Calculated properties

Calculations on Ga2Se2Te in #109 ((100) plane strained biaxially by +1%) with hybrid DFT (HSE06) yield a cell length c of 10.99 Å, a density of 4.724 g cm⁻³, a mean nearest-neighbor separation of 2.462 Å, a shortest Ga nearest-neighbour distance of 2.435 Å, a longest Ga bond length in the first coordination shell of 2.572 Å and a lattice strain perpendicular to the (100) planes of -0.332 %. Experiment gives unstrained Ga2Se2Te (I41md) a = 7.261, c = 10.72 Å (diffraction).